r²SCAN gives thallium bismuth sulfide (R3̄m) (at 0.5 GPa) a volume per atom of 27.0 A^3/atom. When TlBiS2 (R-3m) at ambient pressure is measured, the volume is 26.59 Å³/atom (295 K, diffraction).
GGA-PBEsol predicts that NiCu3 (Pm-3m) has a volume per atom of 11.0 A^3/atom.
rVV10 predicts that C14H4S12 (P-1) (at 4 GPa) has a volume per atom of 13.0 A^3/atom. When C14H4S12 (P-1) at ambient pressure is measured, the volume is 15.67 Å³/atom (292 K, diffraction).
r²SCAN predicts that TiHf₂N₄ (P6₃/mmc) has a volume per atom of 11.8 A^3/atom.
r2SCAN+rVV10 predicts that YBr (R-3m) has a volume per atom of 30.3 A^3/atom.
r²SCAN gives IrSrF₆ (R3̄) a volume per atom of 16.0 A^3/atom.
r2SCAN+rVV10 predicts that Cd₂Tl₆Br₃Cl₇ (Pm) has a volume per atom of 28.6 A^3/atom.
GGA-PBEsol predicts that orthorhombic barium disilicide (+1.2% biaxial strain in the (100) plane) has a volume per atom of 28.4 A^3/atom. Experimentally, unstrained BaSi2 (Pnma) has a volume of 29.03 Å³/atom (diffraction).
r²SCAN gives WTaSi₂C₄ (P3m1) a volume per atom of 11.8 A^3/atom.
LDA gives GaPb₂La₃ (P3̄m1) a volume per atom of 28.9 A^3/atom.
r²SCAN gives Ga₈Si (P4₂/n) a volume per atom of 19.1 A^3/atom.
r²SCAN predicts that KBaYB6O12 (R3) has a volume per atom of 12.5 A^3/atom.